DFT results

[HSE06] BaLa2S4 (I-42d): calculated E_g^dir = 3.05 eV, bandgap calculated with spin–orbit coupling (SOC) = 3.01 eV
[HSE06] BeCl2·4H2O (P2_1/c): calculated E_g^dir = 6.88 eV, bandgap calculated with spin–orbit coupling (SOC) = 6.87 eV
[r²SCAN] Ti2VSe4 (Cm): calculated E_g^dir = 0.31 eV
[CAM-B3LYP] LiGaS2 (Pna21), on the r2SCAN structure: calculated E_g^dir = 7.02 eV; vs experimental value: band gap = 4.15 eV (orthorhombic Pna21, single crystal, optical absorption)
[HSE06] Rb2Hg3Te4 (Pbcn): calculated E_g^dir = 1.87 eV, bandgap calculated with spin–orbit coupling (SOC) = 1.67 eV, calculated min. direct gap (incl. SOC) = 1.67 eV
[HSE06] Tl3(CO3)F (P6_3/m): calculated E_g^dir = 4.00 eV, bandgap calculated with spin–orbit coupling (SOC) = 3.43 eV, calculated min. direct gap (incl. SOC) = 3.86 eV
[HSE06] Ca2Cu(Te2O4F2)(TeO3)2 (P-1): calculated E_g^dir = 4.08 eV, bandgap calculated with spin–orbit coupling (SOC) = 4.04 eV
[HSE06] Cs2NaAsBr6 (Fm-3m): calculated E_g^dir = 3.44 eV, bandgap calculated with spin–orbit coupling (SOC) = 3.15 eV
[G0W0 from HSE06] rock-salt SnTe, geometry: r2SCAN: calculated E_g^dir = 0.33 eV; vs experimental value: band gap = 0.18 eV (NaCl type, 300 K)
[HSE06] CmAsO3 (P2_1/m): calculated E_g^dir = 3.96 eV, bandgap calculated with spin–orbit coupling (SOC) = 3.87 eV
[r2SCAN+U] CoGaNbO6 (Pna2_1): calculated E_g^dir = 1.15 eV
[r²SCAN] Ba2Sc2Se5 (Cmc2_1): calculated E_g^dir = 1.79 eV
[r2SCAN+rVV10] Cs5HI4 (I4): calculated E_g^dir = 3.59 eV, bandgap calculated with spin–orbit coupling (SOC) = 3.46 eV
[HSE06] PdS0.75Se0.25 (P4_2/m), substitutionally disordered alloy: calculated E_g^dir = 1.02 eV
[HSE06] tetragonal BeSO4: calculated E_g^dir = 9.20 eV, theoretical density = 2.42 g/cc, energy relative to competing phases = -208 meV per atom; vs experimental value: density = 2.443 g/cm³ (tetragonal)
[HSE06] SnGeSe3 (C2/m): calculated E_g^dir = 0.86 eV, bandgap calculated with spin–orbit coupling (SOC) = 0.77 eV
[HSE06] Ga2TeSeS (Cc): calculated E_g^dir = 2.38 eV, bandgap calculated with spin–orbit coupling (SOC) = 2.21 eV, calculated min. direct gap (incl. SOC) = 2.21 eV
[HSE06] C18H10Cd2N4O12 (C2/m): calculated E_g^dir = 2.58 eV, bandgap calculated with spin–orbit coupling (SOC) = 2.58 eV
[HSE06] Y2Zr5O13 (P1): calculated E_g^dir = 5.69 eV, bandgap calculated with spin–orbit coupling (SOC) = 5.67 eV
[HSE06] KGaTe2 (I4/mcm): calculated E_g^dir = 1.64 eV
[HSE06] CoOs2F12 (P-1): calculated E_g^dir = 3.29 eV
[HSE06] Co2V2O7 (P-1): calculated E_g^dir = 2.48 eV
[r2SCAN+U] Na2FeCl4 (Pbam): calculated E_g^dir = 3.51 eV
[HSE06] Ag2GaIO6 (R-3): calculated E_g^dir = 0.91 eV
[HSE06] Ca2GeSe4 (Pnma): calculated E_g^dir = 2.87 eV, bandgap calculated with spin–orbit coupling (SOC) = 2.64 eV, calculated min. direct gap (incl. SOC) = 2.74 eV
[HSE06] CsYCuBr5 (C2/c): calculated E_g^dir = 3.57 eV, bandgap calculated with spin–orbit coupling (SOC) = 3.55 eV
[HSE06] Fe3OF5 (P1): calculated E_g^dir = 1.55 eV
[HSE06] green phase BaEr2CuO5 (remark: 4f levels left out): calculated E_g^dir = 3.76 eV
[HSE06] Mn6GePo4 (I4/mmm): calculated E_g^dir = 1.19 eV
[HSE06] orthorhombic YF3: calculated E_g^dir = 10.06 eV, bandgap calculated with spin–orbit coupling (SOC) = 10.05 eV, theoretical density = 4.90 g/cc, energy relative to competing phases = -1020 meV per atom; vs experimental value: density = 5.069 g/cm³ (orthorhombic YF3 type, X-ray density, X-ray diffraction)
[HSE06] Ba2Ta6O15(SeO3)2 (C2/m): calculated E_g^dir = 4.49 eV, bandgap calculated with spin–orbit coupling (SOC) = 4.34 eV, calculated min. direct gap (incl. SOC) = 4.47 eV
[r2SCAN+rVV10] Sn2VO3(BO3) (P-1): calculated E_g^dir = 0.09 eV